Compound & Space group & Case & observed & Functional & Remark & Result \\
\hline
ScVO4 & P2/c & at 12 GPa & ScVO4 (I41/a) at ambient pressure: highest zone-centre phonon 826.1 cm⁻¹ (powder, Raman) & DFT (PBEsol) & without LO-TO splitting & top zone-centre optical mode 884 cm⁻¹ \\
MoP$_{2}$ (010) on a MgGeP$_{2}$ (110) substrate & - & - & - & r²SCAN+rVV10 & - & closest atomic contact across the interface 2.13 Å; interfacial dipole energy 0.28 eV \\
Sr$_{3}$CoTa$_{2}$O$_{9}$ & No. 164 & - & - & r²SCAN+U & - & bulk modulus B 160 GPa \\
HfZrAs2 & P63mc & - & - & DFT (r2SCAN) & - & bulk modulus B 130 GPa \\
amorphous Si69Mg31 oxynitride with 50% N & - & - & - & r²SCAN+rVV10 & a learned potential made the glass & average Mg Born effective charge Z* 2.06 e; average N Born effective charge Z* -2.23 e; average O Born effective charge Z* -1.90 e; average Si Born effective charge Z* 3.12 e \\
BaZn$_{2}$O$_{3}$ & No. 71 & - & - & DFT (r2SCAN) & - & magnitude of the Zn quadrupole coupling constant 4.27 MHz; max. NQR freq. (Zn) 1.28 MHz \\
UTi(11$\bar{2}$0) & No. 191 & - & - & DFT (r2SCAN) & - & WF 3.84 eV \\
RbMgAlSb2 & C2/m & - & - & r²SCAN+rVV10 shifted to the HSE06 gap & - & refractive index (589 nm, 54° from c) 3.33; refractive index at 589 nm for light polarized along b 3.50; refractive index for 589 nm light polarised at an angle of 23° to the a-axis 3.66 \\
spinel magnesium orthogermanate & - & point defect Mg$_\text{i}$, at the chemical potential limit most favorable to the defect & - & r²SCAN with HSE06 band edges & further charges may be stable & defect formation energy with E$_{F}$ halfway between the VBM and CBM 3.83 eV \\
CuAu$_{7}$ & No. 225 & - & - & DFT (r2SCAN) & - & net magnetization 0.00 μB per atom \\
K$_{2}$SrTiO$_{4}$ & No. 31 & - & - & DFT (r2SCAN) & - & energy above the hull (EAH) 60 meV per atom; cohesive energy per atom 5.12 eV atom⁻¹; crystallographic density D$_{x}$ 2.97 g/cc \\
Fe2Pd3Pt & Cmmm & - & - & DFT (r2SCAN) & - & unscreened free-carrier plasma energy ħω_p 5.26 eV; minimum unscreened plasma energy over polarizations 4.97 eV; plasmonic quality factor −ε$_{1}$/ε$_{2}$ at 633 nm 0.27; percentage of solar radiation absorbed by an opaque slab 33 %; daylight transmittance of a 10 nm film 17 %; hyperbolic bandwidth 0.00 eV \\
MgWN$_{2}$ & No. 187 & - & - & DFT (r2SCAN) & - & volume per atom 9.8 Å^3/atom \\
barium hexafluorohafnate & No. 166 & - & - & r²SCAN + SOC & - & spin splitting of the valence band 0.00 meV; α (VB spin splitting) 0.00 eV Å; conduction-band spin splitting Δ$_{c}$ 0.00 meV; conduction-band spin-splitting coefficient α 0.00 eV Å \\
Na$_{3}$Ti$_{2}$O$_{2}$(PO$_{4}$)$_{2}$F & No. 42 & - & - & DFT (r2SCAN) & - & electron effective mass along [100] 2.7 m0; effective electron mass in the c direction 2.7 m0 \\
CsAgC$_{2}$ & No. 131 & - & - & DFT (r2SCAN) & - & electron DOS mass m$_{de}$ 0.46 m0; effective DOS N$_{c}$ (T = 300 K) 7.8e+18 per cm³; gap to the next-higher conduction band 0.20 eV; valence-band hole effective mass 1.4 m0; valence-band density-of-states effective mass 2.7 m0; effective density of states for holes at T = 300 K 1.1e+20 per cm³ \\